Calculated properties

vanadium digermanide (VGe2) [#70] | DFT-r2SCAN | occupation n_3d per V atom: 4.1 | occupied V 3d band centre relative to EF: -1.84 eV | occupation n_4s per Ge atom: 1.5 | occupied Ge 4s band centre relative to EF: -8.32 eV | occupation n_4p per Ge atom: 2.6 | occupied Ge 4p band centre relative to EF: -3.45 eV
LaRh3Zn2 [P6/mmm] | DFT-r2SCAN | Vzz at the La nucleus: 5.78 ×10²¹ V/m² | La quadrupolar asymmetry parameter ηQ: 0.00 | magnitude of e²qQ/h at the La site: 28.8 MHz | highest-frequency La NQR line: 6.17 MHz | Vzz at the Rh nucleus: -9.12 ×10²¹ V/m² | Rh quadrupolar asymmetry parameter ηQ: 0.81
Sn2P [#63] | DFT-r2SCAN | (ρλ)_max (worst transport axis): 19.5 ×10⁻¹⁶ Ω m²
EuNiIn5 [P4/mmm] | BEEF-vdW | mass density: 7.59 g/cm3 | formation energy with respect to competing phases: 0 meV atom⁻¹ | density of states at the Fermi energy: 0.44 per eV per atom
antiperovskite Mn3SnN, S as a dilute alloying solute | DFT-r2SCAN (remark: it replaces N) | enthalpy of dissolution per solute atom at saturation: 1.68 eV | relaxation volume ΔV_rel: 21.2 Å³ per solute atom
KLiPO3F·H2O [P21/c], at 300 K | DFT-r2SCAN | third- to second-order force ratio F3/F2 in percent at classical thermal displacements: 17
tantalum dioxide (TaO2) [#42] | r²SCAN+D3(BJ) | calculated Eg: 0.00 eV [lab value: TaO2 (P42/mnm): band gap 0.3 eV (film, spectroscopic ellipsometry)]
four-layer hexagonal barium ruthenate, at 600 K | DFT-r2SCAN | heat-carrier mean free path (median): 5.7 nm | median group speed of heat-conducting phonon modes: 2.2 km s⁻¹ | median relaxation time of heat-carrying phonons: 2.8 ps
YMg2ZrAu4 [#123] | DFT-r2SCAN | ratio of absorption cross-section to particle volume for a small sphere suspended in water at wavelengths of 400 to 700 nm: 24 μm²/μm³ | ratio of absorption cross-section to particle volume for a small sphere suspended in water at wavelengths of 700 to 1350 nm: 6.1 μm²/μm³
zinc-blende indium phosphide [#216], defect pair of a cadmium-on-indium substitution and a cadmium-on-indium substitution | DFT-HSE06 (remark: the host may rearrange around Cd_In–Cd_In(0)) | metastable charge-state transition level (0/−1) referenced to the VBM: 0.01 eV | metastable charge-state transition level (0/−1) under the CBM: 1.34 eV
CrRh3 [Pm-3m], at 600 K | DFT-r2SCAN | heat-carrier mean free path (median): 11 nm | median group speed of heat-conducting phonon modes: 2.4 km s⁻¹ | median relaxation time of heat-carrying phonons: 5.4 ps
Ba2VS3F2 [Pnma], at 600 K | DFT-r2SCAN | 50% thermal conductivity accumulation frequency: 39 cm-1 | 90% thermal conductivity accumulation frequency: 113 cm-1
CrVW2O8 [#65] | r²SCAN+U | saturation magnetic polarisation Js: 0.63 T
Cs2VO(P2O7) [#62] | r²SCAN+U | electron effective mass along the c axis: 14 m_e | effective electron mass in the b direction: 15 m_e | electron m* (∥ a): 48 m_e
Si7C [#115] | DFT-PBEsol (remark: without LO-TO splitting) | maximum zone-center phonon frequency (no LO-TO splitting): 568 cm-1
MnFe7 [#229] | DFT-r2SCAN | ΔEf: 0.06 eV/atom
Cr3Sn2Se6 [#12] | DFT-r2SCAN | average QTAIM charge of Cr: 1.20 e | average QTAIM charge of Sn: 0.98 e | average QTAIM charge of Se: -0.93 e
CaPdF5 [#15] | r²SCAN and HSE06 | low-frequency dielectric constant: 5.8
Rb6CrP4 [#186] | r²SCAN+rVV10 | ΔEf: -0.41 eV/atom
GdV(PO4)2 [C2] | r²SCAN+U | volume per atom: 11.9 Å³/atom
Ba3CoSb2O9 [#194], at 600 K | r²SCAN+U | κL along a: 1.2 W m⁻¹ K⁻¹ | lattice thermal conductivity κl in the b direction: 1.2 W m⁻¹ K⁻¹ | κL along c: 1.2 W m⁻¹ K⁻¹
Ba3CaRu2O9 [P-3m1], Cu substituting for Ru, 25% Cu | DFT-HSE06 | spin polarisation of the electronic states near the Fermi level: 35.37 % | total spin moment ms of the cell: 3 Bohr magnetons | maximum local spin moment: 1.718 Bohr magnetons
AgCuAl2O4 [#187], silicon-on-aluminum substitution, in the growth that favours it most | r²SCAN with HSE06 band edges (remark: further charges may be stable) | defect formation energy E^f for a mid-gap Fermi level: 1.75 eV
ScGaAlN3 [#107], at 4 GPa | DD-RSH-CAM | calculated Eg: 2.16 eV
RhNi4 [I4/mmm] | DFT-r2SCAN (remark: doubtful) | GH: 109.2 GPa | Hill Young's modulus EH: 281.5 GPa | C11: 382.9 GPa | C12: 114.0 GPa | C13: 177.1 GPa | C33: 295.2 GPa
LaIr3Pd2 [#191] | DFT-r2SCAN (remark: metallic, and in good metals electrons carry most of the heat) | Pugh's ratio B/G: 2.54 | longitudinal sound velocity: 4.67 km s⁻¹ | transverse acoustic velocity: 2.37 km s⁻¹ | mean sound speed: 2.66 km s⁻¹ | Debye temperature (ΘD): 303 K | minimum lattice thermal conductivity: 0.77 W m⁻¹ K⁻¹
manganese aluminate spinel [#227], temperature: 300 | Boltzmann equation in PET-OMat, on a structure that the potential relaxed and DFT didn't (remark: without scattering by spins) | lattice contribution to the thermal conductivity along b at 300 K (Boltzmann transport, ML interatomic potential): 13.07 W m⁻¹ K⁻¹ | c-axis lattice thermal conductivity at 300 K from the Boltzmann transport equation with a machine-learned potential: 13.07 W m⁻¹ K⁻¹
Na3PaO4 [#69] | DFT-r2SCAN | single-crystal elastic constant C11: 151 GPa | single-crystal elastic constant C12: 41.9 GPa | single-crystal elastic constant C13: 65.6 GPa | single-crystal elastic constant C22: 82.0 GPa | single-crystal elastic constant C23: 35.1 GPa | single-crystal elastic constant C33: 192 GPa
Ba2Pt3AuGe4 [#115] | DFT-r2SCAN | real part of the relative permittivity at 633 nm: -8.6 | imaginary part of the dielectric function at 633 nm: 17
Cu2CdSnTe4 [I-42m], (001) surface, ending in half a plane of Cu over 2 Te, from the bulk band edges | r²SCAN+rVV10 | surface EA: 4.48 eV
CuNiS4 [#15] | r²SCAN+rVV10 | magnitude of e²qQ/h at the Ni site: 48.7 MHz | highest-frequency Ni NQR line: 24.5 MHz
Hf3Ni [Pm-3n] | DFT-r2SCAN | interband contribution to ε2 at 3 eV: 12 | interband contribution to ε2 at 5 eV: 5.5